First-principles data

At the optB86b-vdW level, diaspore (AlO(OH)) [Pnma] shows a bulk modulus B0 of 154 GPa. In the lab, AlO(OH) (Pnma) shows a bulk modulus of 145.3 GPa (ultrasonics by Haussühl).
According to r2SCAN+rVV10, USeBr [P-1] has a valence band effective density of states Nv at room temperature of 3.3e+20 cm⁻³, an energy offset ΔE to the next same-spin valence band of 0.00 eV and an energy spacing ΔE between the α- and β-spin valence-band tops of 2.00 eV.
At the r2SCAN level, the (112) Ti₂Pt₂GaSb surface [I-42d] (GaSb termination above 2 Pt) shows an electron work function of 4.85 eV.
At the r2SCAN level, a largely disordered Y₃Ti/a-ZrO₂ stack, with 7 interfacial O atoms per nm² (remark: a learned potential made the glass; this method failed its lab check) shows an effective work function of 3.479 eV.
At the r2SCAN+rVV10 level, the (010) C₁₀H₈N₁₄Zn surface [P-1] (N (out of 3 N) termination above N (out of HN₂), half a layer of H, HN (out of HN₂), 2 N (out of 3 N) and H) shows a computed electronic band gap of the surface of 2.56 eV.
According to r2SCAN, Cs₂Au₃Tl [Pmma] has a volume of 31.7 Å³/atom.
At the r2SCAN level, NiIr7 [Fm-3m] shows a bulk modulus B0 of 351 GPa.
At the r2SCAN+rVV10 level, Ti5Te8 [C2/m] shows a B/G of 1.45, a longitudinal speed of sound of 3.96 km/s, a transverse speed of sound of 2.37 km/s, a mean sound velocity vm of 2.62 km/s, a T_Debye of 265 K and a κL,min of 0.56 W/(m K).
According to r2SCAN+rVV10, K₂HgSnS₄ [C2] has a zz component of the Sn electric-field-gradient tensor in its principal axis system of -12.3 ×10²¹ V/m² and an asymmetry parameter η of the Sn EFG tensor of 0.24.
According to Boltzmann equation in r2SCAN, GeS₂ [Fd-3m] has a highest-to-lowest directional ratio of lattice thermal conductivity κl at room temperature obtained by solving the BTE with r2SCAN force constants of 1.00, a lattice thermal conductivity along the least conductive direction at room temperature (BTE, r2SCAN) of 5.08 W/(m K), a mean relative phonon linewidth at room temperature (r2SCAN) of 2.8 % and a Tr(κL)/3 at room temperature from DFT (r2SCAN) and the Boltzmann transport equation of 5.08 W/(m K).
According to r2SCAN, Lu₅GaS₉ [P-1] has a zz component of the Ga electric-field-gradient tensor in its principal axis system of -3.07 ×10²¹ V/m², an asymmetry parameter η of the Ga EFG tensor of 0.25, a magnitude of the Ga quadrupole coupling constant of 12.7 MHz and a Ga NQR frequency ν_NQR (highest line) of 6.41 MHz.
At the r2SCAN+rVV10 level, NaPaBr6 [C2/m] shows a zz component of the Na electric-field-gradient tensor in its principal axis system of 0.43 ×10²¹ V/m², an asymmetry parameter η of the Na EFG tensor of 0.73, a magnitude of the Na quadrupole coupling constant of 1.09 MHz, a Na NQR frequency ν_NQR (highest line) of 0.593 MHz, a zz component of the Pa electric-field-gradient tensor in its principal axis system of 1.82 ×10²¹ V/m² and an asymmetry parameter η of the Pa EFG tensor of 0.95.
At the r2SCAN+U level, SrLa₂Fe₂O₇ [I4mm] (remark: without LO-TO splitting) shows a highest-frequency Γ mode without LO–TO splitting of 634 1/cm.
According to r2SCAN, Rh3Pd [P4/mmm] has a bare conduction-electron plasma energy Ep of 7.32 eV, a smallest eigenvalue of the unscreened plasma frequency tensor of 6.74 eV, a ħω of the lowest plasmon of 8.65 eV, a plasmonic FOM (−Re ε/Im ε) at 633 nm of 1.2, a solar absorptance αs (opaque) of 16 % and a visible light transmittance of a 10 nm film of 12 %.
At the r2SCAN+rVV10 shifted to the HSE06 gap level, FrY5S8 [C2/m] shows a refractive index at 20° from [001] at a wavelength of 589 nm of 2.33, a 589 nm refractive index along an indicatrix axis inclined at 33° to a of 2.39 and a nb(589 nm) of 2.43.
According to r2SCAN, Fe4Co8AlSi3 [R-3m] has a magnetization of 1.51 T and a DOS spin polarization at EF of 99 %.